What is the ionization potential of Eu? It is 5.67 eV.

In the gas phase, Gd has an ionization potential of 6.15 eV as a free atom.

The measured ionization potential of Tb is 5.86 eV.

What is the ionization potential of Dy? It is 5.94 eV.